{"compound": "Ba3Sc2O5I2", "space_group": "I4/mmm", "method": "r²SCAN+rVV10", "calculated band gap [eV]": 4.1}
{"compound": "Nowotny chimney-ladder Mn15Si26", "method": "rVV10", "calculated band gap [eV]": 0.0, "observed": "band gap 0.7 eV (single crystal, thermal gap, extrapolated to 0 K, corrected for MnSi precipitates, resistivity vs temperature)"}
{"compound": "Ruddlesden–Popper Sr3Ti2O7", "system": "(001) in-plane biaxial strain of -0.8%", "method": "LDA", "calculated band gap [eV]": 1.9, "observed": "unstrained Sr3Ti2O7 (I4/mmm): band gap 3.44 eV (powder, 295 K, diffuse reflectance)"}
{"compound": "intermetallic Sc5Pd2Ga5", "space_group": "Immm", "method": "r²SCAN", "calculated band gap [eV]": 0.0}
{"compound": "HfGe2O6", "space_group": "P4_2/mnm", "method": "HSE06", "calculated band gap [eV]": 4.5}
{"compound": "intermetallic Ru3Pt", "space_group": "Imm2", "system": "+4.5% shear deformation between [100] and [010]", "method": "vdW-DF-cx", "calculated band gap [eV]": 0.0}
{"compound": "calcium vanadium oxide Ca5VO6", "space_group": "C2/m", "system": "+2% uniaxial strain parallel to [010]", "method": "HSE06", "remark": "not the ground state", "calculated band gap [eV]": 2.8}
{"compound": "Mn2As2O7", "space_group": "C2/m", "method": "PBEsol0", "remark": "not the ground state", "calculated band gap [eV]": 3.0}